First-principles data

## NaLiSeO4 (I-4)
PBEsol results
remark: doubtful
m$_{h}$* (harmonic average over directions): 8.042 m_0

## Re$_{2}$Sc$_{5}$C$_{7}$ (Cmmm)
r²SCAN results
unscreened Drude ħω_p: 2.97 eV
lowest principal unscreened plasma frequency: 1.15 eV
first (lowest) plasmon energy: 20.55 eV
solar absorptance α$_{s}$ (opaque): 54 %
luminous transmittance of a 10 nm thick film: 29 %
hyperbolic window width: 0.06 eV

## NbO2 (P21/c), at 600 K
r²SCAN results
phonon frequency below which 50% of the heat is carried: 90 cm^-1
phonon frequency below which 90% of the heat is carried: 278 cm^-1

## C15 Ni$_{2}$Np
r²SCAN results
unscreened Drude ħω_p: 2.12 eV
first (lowest) plasmon energy: 14.23 eV
−ε$_{1}$/ε$_{2}$ at 633 nm: 0.01
solar absorptance α$_{s}$ (opaque): 38 %
luminous transmittance of a 10 nm thick film: 17 %
mean imaginary part of the interband dielectric function from 800 to 2500 nm: 59

## FeB$_{2}$ (R-3m)
rMS-RPBEl results
mean atomic volume: 7.5 Å³/atom
expt.: FeB2 (P6/mmm): volume 8.12 Å³/atom (diffraction)

## Sn$_{4}$Ti$_{6}$Hf (P6$_{3}$/mmc)
r²SCAN results
E$_{form}$: -0.31 eV per atom

## Ir$_{3}$Mg (Cmmm)
r²SCAN results
reflectance at a wavelength of 450 nm: 68 %
reflectance at a wavelength of 550 nm: 71 %
reflectance at a wavelength of 633 nm: 74 %
reflectance at a wavelength of 650 nm: 74 %

## NH4Y(C2O4)(SO4)·H2O (P21/c), H vacancy
HSE06 results
(+/0) CTL above the VBM: 1.83 eV
(+/0) CTL below the CBM: 3.39 eV
(0/-) CTL above the VBM: 2.44 eV
(0/-) CTL below the CBM: 2.79 eV

## TiUK$_{2}$Se$_{4}$ (P2/m)
HSE06 results
calculated bandgap: 1.15 eV

## Y2Sc3Se6 (C2/m)
r²SCAN results
reflectance at a wavelength of 450 nm: 20 %
reflectance at a wavelength of 550 nm: 10 %
reflectance at a wavelength of 633 nm: 9 %
reflectance at a wavelength of 650 nm: 11 %

## SmRhSi3 (I4mm)
r²SCAN results
nearest-neighbour Rh–Si distance: 2.34 Å
nearest-neighbour Sm–Si distance: 3.08 Å

## CsCuS$_{2}$O$_{8}$ (C2/m)
r2SCAN+U results
elastic shear modulus: 24 GPa
modulus of elasticity: 58 GPa